DFT results

Q: What does PET-OMAD-S (machine-learned potential) give for Ca2Cu2AsSb in Ama2?
A: The formation enthalpy is -0.74 eV/atom.

Q: What does vdW-DF2 give for YBCO (Ba2YCu3O7)?
A: The formation enthalpy is -2.13 eV/atom.
In the lab, it shows a formation enthalpy of -2660 kJ/mol (solution calorimetry).

Task: estimate the r²SCAN result for YHSe in P6̄m2, no. 187.
Answer: formation enthalpy -1.66 eV/atom

Task: estimate the PET-MAD-S 1.6+D3(BJ) (machine-learned potential) result for Zn₂SnSeS₃ in Cm, no. 8.
Answer: formation enthalpy -0.78 eV/atom

Task: estimate the r²SCAN result for silver indium chloride (Ag₃InCl₆) in P2₁/c, no. 14.
Answer: formation enthalpy -0.93 eV/atom

Task: estimate the r²SCAN result for Hf8C5 in R-3m.
Answer: formation enthalpy -0.87 eV/atom

Q: What does r2SCAN+rVV10 give for rubidium manganese uranium selenide (RbMnUSe₃) in Cmcm, no. 63?
A: The formation enthalpy is -1.41 eV/atom.

Q: What does PET-OMat-S+D3(BJ) (machine-learned potential) give for Al5InSb2As4 in P3m1?
A: The formation enthalpy is -0.23 eV/atom.

Task: estimate the GGA-PBEsol result for scandium platinum aluminum germanide (Sc₂PtAl₄Ge₂) in I4/mmm, no. 139.
Answer: formation enthalpy -0.69 eV/atom

Q: What does PET-OMat-S (machine-learned potential) give for ordered NbAl₀.₅Ga₀.₅ in I4̄m2, no. 119 (1/1 SL)?
A: The formation enthalpy is -0.28 eV/atom.

Task: estimate the GGA-PBEsol result for zirconium silver tin carbide (Zr₄AgSnC₂) in P6̄m2, no. 187.
Answer: formation enthalpy -0.70 eV/atom

Task: estimate the r²SCAN result for SrCa3Rh6Zn2 in R3m.
Answer: formation enthalpy -0.46 eV/atom

Task: estimate the r2SCAN+rVV10 result for C₁₂H₁₁F₃N₆ in P1̄, no. 2.
Answer: formation enthalpy -0.20 eV/atom

Q: What does GGA-PBEsol give for In4SbN3 in Pm-3m?
A: The formation enthalpy is 0.84 eV/atom.

Task: estimate the r²SCAN result for zirconium nickel antimonide (Zr₃NiSb₇) in Pnma, no. 62.
Answer: formation enthalpy -0.56 eV/atom

Task: estimate the r²SCAN result for Nd₃PS₃ in R3c, no. 161 (spin-paired calculation).
Answer: formation enthalpy -2.21 eV/atom

Q: What does r²SCAN give for intermetallic Au₂AgGa in P6₃/mmc, no. 194?
A: The formation enthalpy is -0.06 eV/atom.

Task: estimate the r2SCAN+rVV10 result for C₈H₂₁NO₄S in P1̄, no. 2.
Answer: formation enthalpy -0.43 eV/atom

Task: estimate the r2SCAN+U+rVV10 result for magnesium vanadium iodide (MgV₃I₈) in C2/m, no. 12.
Answer: formation enthalpy -0.89 eV/atom

Q: What does HSE give for intermetallic FeCoIn in I4mm, no. 107 (remark: doubtful: it includes the strain energy of another functional's geometry)?
A: The formation enthalpy is 0.00 eV/atom.

Task: estimate the r2SCAN+rVV10 result for KNaPb2As2 in P3m1.
Answer: formation enthalpy -0.41 eV/atom

Q: What does r²SCAN give for BaSrYNbO₆ in F4̄3m, no. 216?
A: The formation enthalpy is -3.35 eV/atom.

Task: estimate the r2SCAN+rVV10 result for C₂₀H₁₇N₃ in P2₁, no. 4.
Answer: formation enthalpy 0.02 eV/atom

Q: What does LAK give for zinc-blende aluminum monophosphide in F4̄3m, no. 216?
A: The formation enthalpy is -0.77 eV/atom.
Experiment gives it a formation enthalpy of -39.8 kcal/mol (298 K).